First-principles data

r²SCAN predicts that Ba2MoO3F4 (Cc) has a n$_b$ of 1.691, a refractive index for light polarized at θ = 51° from z and φ = 0° from x of 1.711 and a refractive index for light polarized at θ = 39° from z and φ = 180° from x of 1.871.

r²SCAN predicts that zinc titanium nitride (I-42d) has a n (E ⊥ c) of 2.689 and a refractive index n$_c$ (E ∥ c) of 2.784.

r²SCAN gives Sr$_2$YInS$_5$ (Cmc2$_1$) a refractive index for light polarized along the a axis of 2.352, a n$_b$ of 2.355 and a refractive index n$_c$ (E ∥ c) of 2.319.

r²SCAN predicts that chalcopyrite BeSiP$_2$ has a n (E ⊥ c) of 2.940 and a refractive index n$_c$ (E ∥ c) of 2.958.

r²SCAN gives sinoite (disilicon dinitride oxide) a refractive index for light polarized along the a axis of 1.729, a n$_b$ of 1.798 and a refractive index n$_c$ (E ∥ c) of 1.833. As measured, Si2ON2 (Cmc21) has a refractive index of 1.74 (at 589 nm, least principal value).

r²SCAN gives BaNb$_2$F$_{12}$ (P1) a refractive index for light polarized at θ = 72° from z and φ = −121° from x of 1.470, a refractive index for light polarized at θ = 87° from z and φ = −30° from x of 1.481 and a refractive index for light polarized at θ = 18° from z and φ = 69° from x of 1.495.

r²SCAN gives AgAlSeS (Cc) a refractive index for light polarized at θ = 15° from z and φ = 180° from x of 2.330, a n$_b$ of 2.408 and a refractive index for light polarized at θ = 75° from z and φ = 0° from x of 2.412.

r²SCAN predicts that Ag2S3 (Fdd2) has a refractive index for light polarized along the a axis of 2.978, a n$_b$ of 2.584 and a refractive index n$_c$ (E ∥ c) of 2.398.

r²SCAN gives barium metasilicate (P2$_1$2$_1$2$_1$) a refractive index for light polarized along the a axis of 1.687, a n$_b$ of 1.683 and a refractive index n$_c$ (E ∥ c) of 1.688. In the lab, it shows a refractive index of 1.67.